Computed values

When Ca₂ZnP₂ (Cmc2₁) is calculated with r²SCAN, the bulk modulus K is 59 GPa.
We ran r²SCAN on NaNdMnWO₆ (P2₁) and found that its bulk modulus K is 128 GPa.
We ran r²SCAN on CuScSe₂ (C2/m) and found that its bulk modulus K is 62 GPa.
When chalcopyrite CdGeP2 (I-42d) is calculated with r2SCAN+rVV10, the bulk modulus K is 77 GPa.
We ran r²SCAN on Sr2Pt5Au5 (Pmmm) and found that its bulk modulus K is 138 GPa.
When AlSb (F-43m) is calculated with BEEF-vdW, the bulk modulus K is 48 GPa. Measurements on it find a bulk modulus of 58 GPa (zincblende).
When Zr₂TiZn (P4/mmm) is calculated with r²SCAN, the bulk modulus K is 96 GPa.
We ran r2SCAN+rVV10 on TlIn₃Te₅ (R32) and found that its bulk modulus K is 20 GPa.
We ran r²SCAN on La₂CoNi₃ (R-3m) and found that its bulk modulus K is 94 GPa.
When KCd₂Mg₂As₃ (R-3m) is calculated with MACE-MPA-0 (machine-learned potential), the bulk modulus K is 33 GPa.
When Ti₃Ir₂PdGaAl₂ (Amm2) is calculated with r²SCAN, the bulk modulus K is 182 GPa.
We ran r2SCAN+rVV10 on C6H8Li2O4 (P-1) and found that its bulk modulus K is 16 GPa.
We ran SevenNet-0 (machine-learned potential) on PbLa2TiO6 (R-3) and found that its bulk modulus K is 97 GPa.
When Ir₃Zn₄ (R-3m) is calculated with HSE, the bulk modulus K is 171 GPa.
When Co2NiCuAl4 (Amm2) is calculated with r²SCAN, the bulk modulus K is 176 GPa.
We ran r²SCAN on Cr₃Co₂₇Pt₁₀ (P-6m2) and found that its bulk modulus K is 207 GPa.
When NaI (Fm-3m) is calculated with r2SCAN+rVV10, the bulk modulus K is 19 GPa. Experimentally, NaI (Fm-3m) has a bulk modulus of 16.1 GPa (295 K, average of room-temperature measurements in Landolt-Börnstein).
When La₂Ag₄GaAl₃ (P-4m2) is calculated with r²SCAN, the bulk modulus K is 82 GPa.
When Ca₂Au₄Ga₃Al (P-4m2) is calculated with r²SCAN, the bulk modulus K is 87 GPa.
When MgAl₁₀O₁₆ (R3m) is calculated with r²SCAN, the bulk modulus K is 208 GPa.
When HfNb₁₅ (Pm-3m) is calculated with r²SCAN, the bulk modulus K is 168 GPa.
We ran MACE-MPA-0 (machine-learned potential) on VRu₂ (Immm) and found that its bulk modulus K is 265 GPa.
When Ti₃NbSi₂ (Cmmm) is calculated with GGA-PBEsol, the bulk modulus K is 153 GPa.
When YSc₅Mg₆ (Immm) is calculated with r²SCAN, the bulk modulus K is 50 GPa.